DFT results

VCl3·6H2O (space group P2_1/c, #14)
functional: r2SCAN+U+rVV10
elastic stiffness constant C46: 1.7 GPa

Al7Ba2Pd (space group P-4m2, #115)
functional: DFT-r2SCAN
electronic density of states at the Fermi level N(EF): 0.45 per eV per atom

Li7O6Pa (space group P1, #1)
functional: r2SCAN shifted to the HSE06 gap
long-wavelength refractive index: 1.76
ε∞: 3.08
n(589 nm): 1.78
birefringence Δn at long wavelengths: 0.027
optical birefringence at 589 nm: 0.028
Abbe's number: 48

Ca2O5W (space group C2/c, #15)
functional: DFT-HSE06
calculated band gap Eg: 3.90 eV

BaO6PtTe (space group P312, #149), p-type conduction
functional: r2SCAN + spin-orbit coupling
remark: The holes are so heavy that they may hop rather than move in bands, which the calculation assumes
thermoelectric power (TEP) at 900 K with doping of 1e+18 per cubic centimetre: 838 μV/K
thermoelectric power (TEP) at 900 K with doping of 1e+19 per cubic centimetre: 640 μV/K
thermoelectric power (TEP) at 900 K with doping of 1e+20 per cubic centimetre: 441 μV/K
thermoelectric power (TEP) at 900 K with doping of 1e+21 per cubic centimetre: 242 μV/K

MnPt5 (space group C2/m, #12)
functional: DFT-r2SCAN
Mn 3d PDOS at EF (states/eV/Mn atom): 0.25
Pt 5d PDOS at EF (states/eV/Pt atom): 1.13

CaO4Sr3 (space group Cmmm, #65), vacant strontium site, site 2a at 0 0 0
functional: r2SCAN with HSE06 band edges
remark: further charges may be stable
(1-/2-) defect level above the top of the valence band: 1.16 eV
(1-/2-) defect level below the bottom of the conduction band: 3.66 eV

In2AlGa3P4As2 (space group C2)
functional: DFT (LDA)
hole effective mass (harmonic mean over directions): 0.132 mₑ

C10H12CuN8O (space group P-1, #2)
functional: r2SCAN+rVV10
net magnetic moment μ: 0.00 Bohr magnetons per atom

C8H12Cl3N5Os (space group C2/c, #15)
functional: r2SCAN+rVV10 shifted to the HSE06 gap
refractive index at 589 nm at 34° to the c axis: 1.86
RI at 589 nm (along b): 1.88
n (λ = 589 nm, E at 28° to a): 1.90

RbLaSe2(10-14) covered by KBr(100)
functional: r2SCAN+rVV10
work of separation per unit area: 0.523 J m-2
shortest interfacial contact distance: 3.20 Å
interfacial dipole shift: -0.388 eV

Sr2BiSbO6 (space group R-3)
functional: mBJ
electron effective mass m*: 0.47 mₑ

C4H14N12O2 (space group P2_1/c, #14)
functional: r2SCAN+rVV10
energy spacing of the two uppermost valence bands: 0.00 eV

BaO2Sn (space group P2_1/c, #14)
functional: DFT-r2SCAN
total (electronic + ionic) dielectric constant: 16.7

Co7Pt (space group Fmm2, #42)
functional: DFT-r2SCAN
B0: 223 GPa

Ag3La4Ru (space group P4/mmm, #123)
functional: DFT-r2SCAN
calculated band gap Eg: 0.00 eV

AlB6Nb2 (space group P6/mmm, #191)
functional: DFT-r2SCAN
mean atomic volume: 9.0 Å^3/atom

Pb2V3O9 (space group P1)
functional: r2SCAN+U
calculated band gap Eg: 1.57 eV

Te7S (space group P3221), temperature: 600, bands: hse06, carriers: electrons, doping: 19
functional: r2SCAN's bands fitted to HSE06's (with spin-orbit coupling)
band gap used in the calculation (HSE06 with spin-orbit coupling): 0.50 eV

AsF5Rb2 (space group Cmcm, #63)
functional: DFT-r2SCAN
arsenic electric field gradient (Vzz): -18.8 ×10²¹ V/m²
As quadrupolar asymmetry parameter ηQ: 0.05
abs(CQ) for As: 141 MHz
frequency of the uppermost As NQR line: 70.8 MHz

H3KNO3P (space group P2_1/c, #14)
functional: DFT-r2SCAN
elastic stiffness constant C11: 69.5 GPa
elastic stiffness constant C12: 23.9 GPa
elastic stiffness constant C13: 26.7 GPa
elastic stiffness constant C22: 37.4 GPa
elastic stiffness constant C23: 24.2 GPa
elastic stiffness constant C33: 54.3 GPa

orthorhombic Sb2Se3, substitutional erbium impurity at the antimony site, site 4c at 0.03 0.25 0.24
functional: r2SCAN+rVV10 with HSE06 band edges
remark: The perfect crystal gains by a distortion that a defect or a carrier set off in another calculation, so it is probably unstable at 0 K, and these numbers are for the undistorted form
number of unpaired non-4f electrons (q = +1): 1
number of unpaired non-4f electrons (q = 0): 0.00

AgBiCu (space group P1, #1)
functional: r2SCAN+rVV10
calculated band gap Eg: 0.00 eV

Ca2CrN3 (space group P-1, #2)
functional: DFT-PBEsol
mean atomic volume: 13.3 Å^3/atom
observed: volume 13.78 Å³/atom (173 K, diffraction)